1. LaScTeO6 [P-31c], holes in the valence band: r2SCAN+SOC maximum S²σ/τ at 300 K 11 ×10¹⁰ W/(m K² s), maximum S²σ/τ at 600 K 16 ×10¹⁰ W/(m K² s), maximum S²σ/τ at 900 K 17 ×10¹⁰ W/(m K² s)
2. Sr2Mn(CO3)F5 [P21/c]: r2SCAN+U V_zz(Mn) -8.03 ×10²¹ V/m², Mn-site field-gradient asymmetry parameter 0.58, magnitude of the Mn quadrupole coupling constant 64.1 MHz, highest nuclear quadrupole resonance frequency of manganese 18.2 MHz, V_zz(C) 2.98 ×10²¹ V/m², C-site field-gradient asymmetry parameter 0.31
3. Rb2PbPuSe4 [P2/m]: r2SCAN+rVV10 Pu-site μ_spin magnitude (incl. SOC) 4.03 μ_B
4. K2LiInAs2 [Cmce], interstitial As, in the growth that favours it most: r2SCAN+rVV10 with HSE06 band edges formation energy at the VBM for charge state +3 2.12 eV, formation energy at the VBM for charge state +2 1.50 eV, formation energy at the VBM for charge state +1 1.39 eV, formation energy at the VBM for charge state 0 1.96 eV, formation energy at the VBM for charge state -1 2.79 eV
5. Li2TlAlSe4 [I-4]: r2SCAN+rVV10 stiffness coefficient c11 49.0 GPa, stiffness coefficient c12 27.2 GPa, stiffness coefficient c13 32.6 GPa, stiffness coefficient c33 51.5 GPa, stiffness coefficient c44 23.7 GPa, stiffness coefficient c66 19.2 GPa
6. NbSiP [P4/nmm]: DFT (PBEsol) (remark: without LO-TO splitting) top zone-centre optical mode 473 1/cm
7. CuHgO(SO4) [C2/c]: r2SCAN meta-GGA atomic volume 13 Å³ per atom
8. Ni2CuAl2 [P3m1], (11-20) face, 4.0 Å film: HSE06 hybrid DFT workfunction 4.5 eV
9. LiScRhSb [F-43m]: AM05 frequency of the lowest Γ-point optical mode (negative values denote imaginary frequencies) 162.0 1/cm
10. LaGa2AlS6 [C2/c]: r2SCAN meta-GGA calculated direct gap E_g^dir 2.68 eV
11. skutterudite CoP3: r2SCAN+SOC (remark: The undoped crystal's own electrons and holes change the coefficient by 10 μV/K or more up to 10¹⁹ per cm³ at 300 K, up to 10¹⁹ at 600 K and up to 10²⁰ at 900 K, and the second set's often at heavier doping and lower temperature too. Those values hang on the overlap, and on giving electrons and holes the same relaxation time. r2SCAN can close a real gap. HSE06 gives these bands a gap of 0.17 eV) intrinsic thermopower at 300 K with a scattering rate proportional to the density of states 48 μV K⁻¹, intrinsic thermopower at 600 K with a scattering rate proportional to the density of states 44 μV K⁻¹, intrinsic thermopower at 900 K with a scattering rate proportional to the density of states 42 μV K⁻¹
12. Ga3AlN4 [Cm], N on the Ga site (N_Ga), site 2a at 0 0 0: r2SCAN with HSE06 band edges number of unpaired electrons (q = +2) 0.00, number of unpaired electrons (q = +1) 1, number of unpaired electrons (q = 0) 0.00, number of unpaired electrons (q = -1) 1
13. Au7Zn2Al [P3m1]: r2SCAN meta-GGA reflectivity at 450 nm 64 %, reflectivity at 550 nm 81 %, reflectivity at 633 nm 89 %, reflectivity at 650 nm 89 %
14. LaRuAl5 [P4/mmm]: r2SCAN meta-GGA calculated band gap E_g 0.0 eV
15. CaCu2Al10 [Fmmm]: r2SCAN meta-GGA colour parameter L* 90, color coordinate a* 0.00, CIE b* -1, chroma (C*_ab) 1
16. MgCdO2 [R-3m], N-for-O substitution (N_O): r2SCAN with HSE06 band edges zero-phonon energy for hole capture at a centre of charge -1 1.79 eV, relaxation energy for hole capture in charge state -1 0.63 eV, ⟨ħω⟩ (h⁺ capture, initial q = -1) 50 meV, S (Huang–Rhys, lower bound) for h⁺ capture at q = -1 12.7, classical hole capture barrier (q = -1) 0.53 eV, emission maximum assuming radiative hole capture by a center of charge -1 1.16 eV
17. Ba2EuUO6 [P21/c]: HSE06 hybrid DFT calculated band gap E_g 1.6 eV
18. 1T-TiTe2 [P-3m1]: vdW-DF-cx atomic volume 26 Å³ per atom [experiment: volume 26.76 Å³/atom (diffraction)]
19. Ta6CN [P-31c]: r2SCAN meta-GGA N(E_F) with SOC 0.73 per eV per atom, E_coh with spin-orbit coupling 7.75 eV/atom
20. NiSc7Br12 [R-3], (10-10) face, outermost layer Br, subsurface Br, Br, Sc, Br, Sc, Br, ScBr and NiSc: r2SCAN+rVV10 site-projected magnetic moment of the outermost Sc atoms 0.02 μ_B
21. InNb3O9 [P21]: r2SCAN meta-GGA (remark: signs depend on the cell's orientation) Pockels tensor component r22 13.5 pm/V, Pockels tensor component r43 -6.75 pm/V, Pockels tensor component r12 4.67 pm/V, Pockels tensor component r32 2.85 pm/V, Pockels tensor component r61 -1.56 pm/V, Pockels tensor component r63 -1.46 pm/V
22. Th2AlH4 [I4/mcm]: HSE06+SOC σ_aa/τ at zero doping and T = 300 K 210 ×10¹⁸ per Ω m s, σ_aa/τ at zero doping and T = 600 K 210 ×10¹⁸ per Ω m s, σ_aa/τ at zero doping and T = 900 K 210 ×10¹⁸ per Ω m s, undoped electrical conductivity over relaxation time along the c axis at 300 K 370 ×10¹⁸ per Ω m s, undoped electrical conductivity over relaxation time along the c axis at 600 K 370 ×10¹⁸ per Ω m s, undoped electrical conductivity over relaxation time along the c axis at 900 K 380 ×10¹⁸ per Ω m s
23. SrSnV2O8 [C2/c]: r2SCAN meta-GGA formation energy -2.6 eV/atom
24. Mn6Co5Ge [Cmmm]: r2SCAN meta-GGA calculated band gap E_g 0.0 eV
25. orthorhombic LaGaO3, holes in the valence band: r2SCAN+SOC Seebeck coefficient α for a doping density of 1e+18/cm³ at 900 K 876 μV K⁻¹, Seebeck coefficient α for a doping density of 1e+19/cm³ at 900 K 677 μV K⁻¹, Seebeck coefficient α for a doping density of 1e+20/cm³ at 900 K 479 μV K⁻¹, Seebeck coefficient α for a doping density of 1e+21/cm³ at 900 K 281 μV K⁻¹
26. Cd2SnSiAs4 [I-4]: HSE06 hybrid DFT calculated direct gap E_g^dir 0.84 eV, ρ 5.33 g cm⁻³, energy relative to the most stable decomposition products 3 meV atom⁻¹
27. ScCrCl6 [P-31c], temperature: 300, mass of: Cl, mass: 79.9: Boltzmann equation in r2SCAN+U+rVV10, with Cl's mass set to 79.9 (remark: without scattering by spins) b-axis κ_L at 300 K (r2SCAN+U, phonon BTE, one element's mass altered) 3.31 W/mK, c-axis lattice thermal conductivity at 300 K from the Boltzmann transport equation in r2SCAN+U with the atomic mass of one element modified 0.61 W/mK
28. Ce4PaO10 [I4/m]: r2SCAN meta-GGA N(E_F) with SOC 0.82 per eV per atom
29. Cs2ScGaS4 [Fddd]: r2SCAN+rVV10 energy above the convex hull 86 meV atom⁻¹, cohesive energy of the solid 4.20 eV/atom, ρ 3.31 g cm⁻³
30. Rb4OsO4 [C2/m]: r2SCAN shifted to the HSE06 gap 589 nm refractive index along an indicatrix axis inclined at 25° to a 1.81, index of refraction at 589 nm along a principal axis tilted 17° from b 2.01, n(589 nm) at 46° from c 2.02
31. CaNb2O3(PO4)2 [C2/c], at 600 K: r2SCAN meta-GGA frequency at 50% cumulative lattice thermal conductivity 81 1/cm, frequency at 90% cumulative lattice thermal conductivity 693 1/cm
32. Fe7Ni5 [Cmmm]: r2SCAN meta-GGA formation energy 0.0 eV/atom